compound  space group  case  functional  result  experimental value
NbO2F  P6/mmm  -  DFT-r2SCAN  incompressibility 135 GPa  NbO2F (Pm-3m): bulk modulus 24.8 GPa
Al2Cu  P-3m1  +2% biaxial strain in the (0001) plane  DFT-PBEsol  lowest Γ-point phonon frequency excluding acoustic modes (imaginary reported as negative) 159.4 1/cm  -
MgMn6P4  P-6m2  -  DFT-PBE  crystal density 5.87 g/cm³; E_hull (compound itself excluded from the hull) -4 meV per atom; atomization energy per atom 4.09 eV per atom; DOS at the Fermi level 0.68 per eV per atom  -
Li3CoO4  P-1  -  a learned potential, quasi-harmonic to first order, on a structure that the potential relaxed and DFT didn't  average linear thermal expansion coefficient at room temperature (machine-learning potential) 19.4 ppm/°C; Grüneisen parameter γ at room temperature (MLIP) 1.44; thermal pressure coefficient αK_T at room temperature (MLIP) 5.46 MPa/K  -
NiAs-type MnSe  -  -  r2SCAN+rVV10  crystal density 5.72 g/cm³; E_hull (compound itself excluded from the hull) -199 meV per atom; atomization energy per atom 4.01 eV per atom  MnSe (Fm-3m): density 5.59 g/cm³, cohesive energy 680 kJ/mol, or 3.52 eV per atom (heats of formation)
Sr2Cd3O5  R3m  -  DFT-r2SCAN  calculated band gap 1.0 eV  -
CaF2-type NiSi2  -  -0.75% uniaxial strain along [001]  DFT-PBE  density of electronic states g(E) within roughly 0.2 eV on either side of the Fermi level 0.298 states/eV per atom; average electron speed at the Fermi level 6.877 10⁵ m/s; intraband plasma frequency ωp (isotropic average) 5.635 eV; Drude plasma frequency for light polarized in the basal plane 5.658 eV; c-axis Drude plasma frequency 5.590 eV; direction-averaged ρλ 12.62 10⁻¹⁶ Ω m²  unstrained NiSi2 (Fm-3m): plasma energy 4.6 eV (Drude fit to optical constants); unstrained NiSi2 (Fm-3m): plasma energy 4.6 eV
Th2PaSbO5  P4/nmm  (001) slab  r2SCAN+rVV10  surface energy γ 0.8 J m-2  -
LiZnSb  F-43m  -  r2SCAN with spin-orbit coupling  CBM spin splitting (r2SCAN) 0.000 meV; VBM spin splitting (r2SCAN) 0.000 meV; split-off energy Δ0 at the VBM in r²SCAN 0.682 eV; r2SCAN k-linear spin-splitting coefficient at the CBM 0.00 eV Å; valley splitting Δv of the valence band edge at the r²SCAN level 0.000 meV  -
ordered Ga0.5Al0.5BrCl  Fmm2  -  the Bethe-Salpeter equation (on r2SCAN's bands)  lowest singlet exciton binding energy from the Bethe–Salpeter equation 0.890 eV; energy offset ΔE of the lowest optically bright exciton from the lowest singlet state 0.000 meV; total oscillator strength per unit volume of the lowest-energy bright exciton 4.22 per nm³; f_osc (first bright exciton, optimal polarization) 12.6 per nm³; ΔEST 897.6 meV  -
rutile SnO2  P42/mnm  -0.75% biaxial strain in the (001) plane  DFT-PBEsol  lowest Γ-point phonon frequency excluding acoustic modes (imaginary reported as negative) 88.04 1/cm; lattice thermal conductivity (κxx + κyy + κzz)/3 at room temperature 36.60 W m-1 K-1; in-plane (⊥ c) lattice thermal conductivity at room temperature 31.51 W m-1 K-1; c-axis lattice thermal conductivity at room temperature 46.79 W m-1 K-1; isotopically pure lattice thermal conductivity κ_pure at room temperature, averaged over x, y and z 38.44 W m-1 K-1  unstrained SnO2 (P42/mnm): thermal conductivity 30.3 W/(m K) (ceramic, 311 K, 98% SnO2, bulk density 6.62 g/cm3), thermal conductivity 98 W/(m K) (along c, 300 K); unstrained SnO2 (rutile, P42/mnm): thermal conductivity 55 W/(m K) (in the basal plane)
rhombohedral CrCl3  -  -  r2SCAN+rVV10  calculated minimum vertical gap of the isolated monolayer minus its band gap 0.03 eV; depth of the highest occupied state below the vacuum level in an isolated layer 7.41 eV; vacuum-level shift from one side of a freestanding layer to the other 0.00 eV; calculated band gap shift of the free-standing single layer relative to the bulk 0.17 eV; net sheet magnetisation of a free-standing layer 19.5 μB per nm²  -
Na2LiSb  P63/mmc  -  DFT-PBE  net magnetic moment μ 0.0 μ_B/atom  -
monoclinic AgO  -  -  DFT-r2SCAN  net magnetic moment μ 0.0 μ_B/atom  -
6H-CdI2  P-3m1  sheet, 1 layer  vdW-DF  energy of cleavage 0.2 J m-2  -
Ta2TiB6  R-3m  -  DFT-PBEsol  volume per atom 9 A^3/atom  -
MoSeS  P3m1  -  optB86b-vdW  volume per atom 19 A^3/atom  -
ordered AlSe0.5S0.5  -  2D sheet, +1% biaxial strain in its plane  DFT (LDA)  lowest Γ-point phonon frequency excluding acoustic modes (imaginary reported as negative) 72.98 1/cm  -
HfCo2B2  I4/mmm  -  DFT-r2SCAN  formation energy per atom -0.6 eV per atom  -
Ga2AlN2As  P3m1  -  DFT-PBEsol  calculated band gap 0.0 eV  -
BaCaPt  P4/nmm  -  r2SCAN+rVV10  crystal density 6.73 g/cm³; E_hull (compound itself excluded from the hull) 34 meV per atom; atomization energy per atom 4.21 eV per atom; DOS at the Fermi level 0.41 per eV per atom  -
AgAsS2  C2/c  -  DFT-PBE  formation energy per atom -0.1 eV per atom  -
SrO  P63/mmc  -  DFT-HSE06  calculated smallest valence-to-conduction band separation at the same k-point 4.83 eV  SrO (Fm-3m): smallest direct gap 5.79 eV (at X, at an unstated temperature, by optical measurements, on a single crystal)
AlB2N2P  I-4m2  -  AM05  calculated lowest direct band-gap energy E_dir 1.094 eV  -
IrPtNiAl3  P4mm  -  DFT-PBEsol  volume per atom 13 A^3/atom  -
AgTbTe2  P21212  temperature: 300  Boltzmann equation in PET-OMat, on a structure that the potential relaxed and DFT didn't  coherence fraction κC/κL at room temperature (MLIP, BTE) 37 %; relative contribution of four-phonon processes to the scattering of heat-carrying modes at room temperature, from the Boltzmann transport equation with a machine-learned potential 11 %; mean free path above which phonons carry half of the heat at room temperature (Boltzmann transport, machine-learned potential) 19.0 nm  -
rock-salt HfN  Fm-3m  -  DFT-PBE  density of electronic states g(E) within roughly 0.2 eV on either side of the Fermi level 0.304 states/eV per atom; average electron speed at the Fermi level 10.80 10⁵ m/s  -
BaUWO7  Cmcm  -  r2SCAN+rVV10, harmonic  r2SCAN-calculated lowest optical vibrational frequency at Γ (minus sign for imaginary modes) 51 1/cm; r2SCAN maximum zone-center phonon frequency without the nonanalytic correction 1003 1/cm; minimum r2SCAN phonon frequency at cell-doubling zone-boundary points (negative if imaginary) 8 1/cm; frequency of the leading phonon instability in r²SCAN (negative, 0 if no mode is unstable) 0 1/cm; max. phonon freq. (r2SCAN) 1025 1/cm; r2SCAN phonon frequency averaged over all modes 335 1/cm  -
NbBiCl  P3m1  2D sheet, 2 layers  rev-vdW-DF2  energy of cleavage 0.3 J m-2  -
Sm2Zr3F16  P422  -  DFT-r2SCAN  clamped-ion dielectric permittivity ε(∞) 3.32; lowest optical phonon frequency 44 1/cm; maximum zone-center phonon frequency with LO-TO splitting 617 1/cm; refractive index for light polarised along the slowest principal axis 2.15; max. principal BEC of Zr 6.34 e  -
zinc-blende MgS  -  -  DFT-r2SCAN  calculated smallest valence-to-conduction band separation at the same k-point 4.12 eV  -
rhombohedral Al4C3  R-3m  at 8 GPa  DFT (LDA)  volume per atom 11 A^3/atom  Al4C3 (R-3m) at ambient pressure: volume 11.42 Å³/atom (diffraction)